Calculations on BaCd2AgSi (space group No. 107) with WC yield a volume of 23.9 Å³/atom. With GGA-PBEsol, we obtain for CaAl2O4 (space group P21/m) a volume of 10.3 Å³/atom. When CaAl2O4 (P21/c) is measured, the volume is 12.73 Å³/atom (diffraction).